Computed values

At the r²SCAN+U level, La$_2$NiIrO$_6$ [P2$_1$/c, no. 14] shows an electron DOS effective mass of 2.8 m_e, an effective density of states at the conduction band edge at 300 K of 1.2e+20 per cm³, an energy separation to the next conduction band of the same spin of 0.00 eV, a separation between E$_c$↑ and E$_c$↓ of 1.79 eV, a hole eff. mass of 4.2 m_e and a valence band DOS mass of 3.6 m_e.

At the r2SCAN level, NaSr$_4$Sb$_3$O$_{12}$ [P2$_1$/c, no. 14] shows an electron DOS effective mass of 0.49 m_e, an effective density of states at the conduction band edge at 300 K of 8.7e+18 per cm³, an energy difference between the first and second conduction bands of 1.57 eV, a hole eff. mass of 3.3 m_e, a valence band DOS mass of 3.5 m_e and an effective DOS N$_v$ (T = 300 K) of 1.7e+20 per cm³.

According to r²SCAN+rVV10, K3Pm2BiSe6 [C2/m] has an electron DOS effective mass of 1.6 m_e, an effective density of states at the conduction band edge at 300 K of 5e+19 per cm³, an energy difference between the first and second conduction bands of 0.24 eV, a hole eff. mass of 1.8 m_e, a valence band DOS mass of 5.8 m_e and an effective DOS N$_v$ (T = 300 K) of 3.5e+20 per cm³.

According to r2SCAN, DyPtSb [F$\bar{4}$3m, no. 216] has an electron DOS effective mass of 0.059 m_e, an effective density of states at the conduction band edge at 300 K of 3.6e+17 per cm³, an energy difference between the first and second conduction bands of 1.15 eV, a hole eff. mass of 0.23 m_e, a valence band DOS mass of 0.78 m_e and an effective DOS N$_v$ (T = 300 K) of 1.7e+19 per cm³.

At the r²SCAN+U level, Sc$_2$V$_2$O$_7$ [C2/m, no. 12] shows an electron DOS effective mass of 2.1 m_e, an effective density of states at the conduction band edge at 300 K of 7.5e+19 per cm³, an energy separation to the next conduction band of the same spin of 0.19 eV, a separation between E$_c$↑ and E$_c$↓ of 1.23 eV, a hole eff. mass of 2.9 m_e and a valence band DOS mass of 2.8 m_e.

According to r2SCAN, Li$_2$SrSiSe$_4$ [I$\bar{4}$2m, no. 121] has an electron DOS effective mass of 0.41 m_e, an effective density of states at the conduction band edge at 300 K of 6.6e+18 per cm³, an energy difference between the first and second conduction bands of 1.61 eV, a hole eff. mass of 0.71 m_e, a valence band DOS mass of 0.70 m_e and an effective DOS N$_v$ (T = 300 K) of 1.5e+19 per cm³.

According to r²SCAN+rVV10, KNaIn$_2$Br$_6$ [R3, no. 146] has an electron DOS effective mass of 1.7 m_e, an effective density of states at the conduction band edge at 300 K of 5.6e+19 per cm³, an energy difference between the first and second conduction bands of 2.20 eV, a hole eff. mass of 2.1 m_e, a valence band DOS mass of 6.0 m_e and an effective DOS N$_v$ (T = 300 K) of 3.7e+20 per cm³.

At the r²SCAN+rVV10 level, Na2LiAlSb2 [Ibam] shows an electron DOS effective mass of 0.91 m_e, an effective density of states at the conduction band edge at 300 K of 2.2e+19 per cm³, an energy difference between the first and second conduction bands of 0.79 eV, a hole eff. mass of 0.51 m_e, a valence band DOS mass of 1.6 m_e and an effective DOS N$_v$ (T = 300 K) of 5.2e+19 per cm³.

At the r2SCAN level, Rb3CdNp2O9 [P-3m1] shows an electron DOS effective mass of 36 m_e, an effective density of states at the conduction band edge at 300 K of 5.4e+21 per cm³, an energy separation to the next conduction band of the same spin of 0.01 eV, a valence band DOS mass of 29 m_e, an effective DOS N$_v$ (T = 300 K) of 3.9e+21 per cm³ and a VB1–VB2 splitting in the spin channel of the VBM of 0.30 eV.

At the r²SCAN+rVV10 level, TlPu2I6 [P-31m] shows an electron DOS effective mass of 10 m_e, an effective density of states at the conduction band edge at 300 K of 8.1e+20 per cm³, an energy separation to the next conduction band of the same spin of 0.06 eV, a separation between E$_c$↑ and E$_c$↓ of 1.44 eV, a valence band DOS mass of 13 m_e and an effective DOS N$_v$ (T = 300 K) of 1.1e+21 per cm³.

At the r²SCAN+rVV10 level, WSe$_2$ [P$\bar{6}$m2, no. 187] shows an electron DOS effective mass of 1.8 m_e, an effective density of states at the conduction band edge at 300 K of 6e+19 per cm³, an energy difference between the first and second conduction bands of 0.16 eV, a hole eff. mass of 1.0 m_e, a valence band DOS mass of 0.95 m_e and an effective DOS N$_v$ (T = 300 K) of 2.3e+19 per cm³. In experiments on WSe2 (single layer, P63/mmc), the hole mass is 0.54 m_e (monolayer, film, ARPES).

According to r2SCAN, Cu4O(PO4)2 [Pnma] has an electron DOS effective mass of 3.7 m_e, an effective density of states at the conduction band edge at 300 K of 1.8e+20 per cm³, an energy separation to the next conduction band of the same spin of 0.05 eV, a separation between E$_c$↑ and E$_c$↓ of 0.00 eV, a hole eff. mass of 9.7 m_e and a valence band DOS mass of 9.3 m_e.

At the r²SCAN+rVV10 level, C10H16N2O8Pd [P1] shows an electron DOS effective mass of 17 m_e, an effective density of states at the conduction band edge at 300 K of 1.7e+21 per cm³, an energy difference between the first and second conduction bands of 1.06 eV, a hole eff. mass of 15 m_e, a valence band DOS mass of 10 m_e and an effective DOS N$_v$ (T = 300 K) of 8.3e+20 per cm³.

According to r²SCAN+U, Pb4Fe3O8Cl [P4/mmm] has an electron DOS effective mass of 2.4 m_e, an effective density of states at the conduction band edge at 300 K of 9.5e+19 per cm³, an energy separation to the next conduction band of the same spin of 0.00 eV, a hole eff. mass of 1.0 m_e, a valence band DOS mass of 2.4 m_e and an effective DOS N$_v$ (T = 300 K) of 9.4e+19 per cm³.

According to r²SCAN+rVV10, C$_{19}$H$_{17}$NS$_2$ [P$\bar{1}$, no. 2] has an electron DOS effective mass of 5.5 m_e, an effective density of states at the conduction band edge at 300 K of 3.2e+20 per cm³, an energy difference between the first and second conduction bands of 0.07 eV, a hole eff. mass of 8.4 m_e, a valence band DOS mass of 9.0 m_e and an effective DOS N$_v$ (T = 300 K) of 6.8e+20 per cm³.

According to r2SCAN, Cu$_2$S [R$\bar{3}$m, no. 166] has an electron DOS effective mass of 0.54 m_e, an effective density of states at the conduction band edge at 300 K of 9.9e+18 per cm³, an energy difference between the first and second conduction bands of 0.00 eV, a hole eff. mass of 0.82 m_e, a valence band DOS mass of 5.2 m_e and an effective DOS N$_v$ (T = 300 K) of 2.9e+20 per cm³. Experimentally, Cu2S (γ) has a hole mass of 1.7 m_e (300 K).

According to r²SCAN+rVV10, C9H14N2O2 [P-1] has an electron DOS effective mass of 12 m_e, an effective density of states at the conduction band edge at 300 K of 1e+21 per cm³, an energy difference between the first and second conduction bands of 0.03 eV, a hole eff. mass of 5.3 m_e, a valence band DOS mass of 7.2 m_e and an effective DOS N$_v$ (T = 300 K) of 4.8e+20 per cm³.

According to r²SCAN+U, Ba$_2$Fe(BO$_3$)$_2$ [P$\bar{1}$, no. 2] has an electron DOS effective mass of 21 m_e, an effective density of states at the conduction band edge at 300 K of 2.4e+21 per cm³, an energy separation to the next conduction band of the same spin of 0.01 eV, a hole eff. mass of 8.5 m_e, a valence band DOS mass of 9.8 m_e and an effective DOS N$_v$ (T = 300 K) of 7.7e+20 per cm³.

At the r²SCAN+U level, FrNiGaF6 [Imma] shows an electron DOS effective mass of 0.52 m_e, an effective density of states at the conduction band edge at 300 K of 9.5e+18 per cm³, an energy separation to the next conduction band of the same spin of 0.22 eV, a hole eff. mass of 5.2 m_e, a valence band DOS mass of 11 m_e and an effective DOS N$_v$ (T = 300 K) of 8.8e+20 per cm³.

According to r²SCAN+rVV10, C$_{14}$H$_{12}$MnNO$_3$ [P$\bar{1}$, no. 2] has an electron DOS effective mass of 12 m_e, an effective density of states at the conduction band edge at 300 K of 9.8e+20 per cm³, an energy difference between the first and second conduction bands of 0.01 eV, a hole eff. mass of 10 m_e, a valence band DOS mass of 11 m_e and an effective DOS N$_v$ (T = 300 K) of 8.8e+20 per cm³.

According to r²SCAN+rVV10, Tl$_4$Sm$_3$DyS$_8$ [R$\bar{3}$m, no. 166] has an electron DOS effective mass of 1.5 m_e, an effective density of states at the conduction band edge at 300 K of 4.7e+19 per cm³, an energy difference between the first and second conduction bands of 0.05 eV, a hole eff. mass of 0.36 m_e, a valence band DOS mass of 0.38 m_e and an effective DOS N$_v$ (T = 300 K) of 5.9e+18 per cm³.

At the r²SCAN+U level, Gd2V2O7 [Fd-3m] shows an electron DOS effective mass of 0.57 m_e, an effective density of states at the conduction band edge at 300 K of 1.1e+19 per cm³, an energy separation to the next conduction band of the same spin of 0.00 eV, a separation between E$_c$↑ and E$_c$↓ of 1.03 eV, a hole eff. mass of 10 m_e and a valence band DOS mass of 15 m_e.

At the r2SCAN level, Mg31ZnO32 [Pm-3m] shows an electron DOS effective mass of 0.38 m_e, an effective density of states at the conduction band edge at 300 K of 5.8e+18 per cm³, an energy difference between the first and second conduction bands of 2.23 eV, a hole eff. mass of 3.9 m_e, a valence band DOS mass of 7.0 m_e and an effective DOS N$_v$ (T = 300 K) of 4.6e+20 per cm³.

According to r2SCAN, KAlTiO4 [P31c] has an electron DOS effective mass of 0.87 m_e, an effective density of states at the conduction band edge at 300 K of 2e+19 per cm³, an energy difference between the first and second conduction bands of 0.16 eV, a hole eff. mass of 3.0 m_e, a valence band DOS mass of 6.6 m_e and an effective DOS N$_v$ (T = 300 K) of 4.2e+20 per cm³.

At the r2SCAN level, Sr$_3$Th$_3$NpN$_8$ [R$\bar{3}$m, no. 166] shows an electron DOS effective mass of 1.5 m_e, an effective density of states at the conduction band edge at 300 K of 4.8e+19 per cm³, an energy separation to the next conduction band of the same spin of 0.07 eV, a hole eff. mass of 46 m_e, a valence band DOS mass of 11 m_e and an effective DOS N$_v$ (T = 300 K) of 8.9e+20 per cm³.

At the r²SCAN+U level, KRa$_2$Cr$_2$F$_{11}$ [I4/mmm, no. 139] shows an electron DOS effective mass of 4.4 m_e, an effective density of states at the conduction band edge at 300 K of 2.3e+20 per cm³, an energy separation to the next conduction band of the same spin of 0.20 eV, a valence band DOS mass of 22 m_e, an effective DOS N$_v$ (T = 300 K) of 2.5e+21 per cm³ and a VB1–VB2 splitting in the spin channel of the VBM of 0.01 eV.

According to r2SCAN, SrCaSn [P2$_1$/m, no. 11] has an electron DOS effective mass of 0.41 m_e, an effective density of states at the conduction band edge at 300 K of 6.5e+18 per cm³, an energy difference between the first and second conduction bands of 0.31 eV, a hole eff. mass of 0.86 m_e, a valence band DOS mass of 2.1 m_e and an effective DOS N$_v$ (T = 300 K) of 7.4e+19 per cm³.

According to r2SCAN, LiSH [Pmc2$_1$, no. 26] has an electron DOS effective mass of 0.56 m_e, an effective density of states at the conduction band edge at 300 K of 1e+19 per cm³, an energy difference between the first and second conduction bands of 0.24 eV, a hole eff. mass of 1.1 m_e, a valence band DOS mass of 1.3 m_e and an effective DOS N$_v$ (T = 300 K) of 3.7e+19 per cm³.

According to r2SCAN, LaGa$_3$SnS$_7$ [P2$_1$/c, no. 14] has an electron DOS effective mass of 4.4 m_e, an effective density of states at the conduction band edge at 300 K of 2.3e+20 per cm³, an energy difference between the first and second conduction bands of 0.00 eV, a hole eff. mass of 5.2 m_e, a valence band DOS mass of 4.4 m_e and an effective DOS N$_v$ (T = 300 K) of 2.3e+20 per cm³.

According to r²SCAN+rVV10, C$_7$H$_5$O$_2$I [P2$_1$, no. 4] has an electron DOS effective mass of 7.2 m_e, an effective density of states at the conduction band edge at 300 K of 4.9e+20 per cm³, an energy difference between the first and second conduction bands of 0.00 eV, a hole eff. mass of 2.8 m_e, a valence band DOS mass of 5.3 m_e and an effective DOS N$_v$ (T = 300 K) of 3.1e+20 per cm³.

At the r²SCAN+rVV10 level, Ba$_2$HgS$_3$ [Pnma, no. 62] shows an electron DOS effective mass of 0.34 m_e, an effective density of states at the conduction band edge at 300 K of 5e+18 per cm³, an energy difference between the first and second conduction bands of 0.19 eV, a hole eff. mass of 1.9 m_e, a valence band DOS mass of 2.1 m_e and an effective DOS N$_v$ (T = 300 K) of 7.7e+19 per cm³.

According to r²SCAN+rVV10, (NH$_4$)$_2$MoO$_4$ [C2/m, no. 12] has an electron DOS effective mass of 4.0 m_e, an effective density of states at the conduction band edge at 300 K of 2e+20 per cm³, an energy difference between the first and second conduction bands of 0.02 eV, a hole eff. mass of 7.8 m_e, a valence band DOS mass of 6.6 m_e and an effective DOS N$_v$ (T = 300 K) of 4.3e+20 per cm³.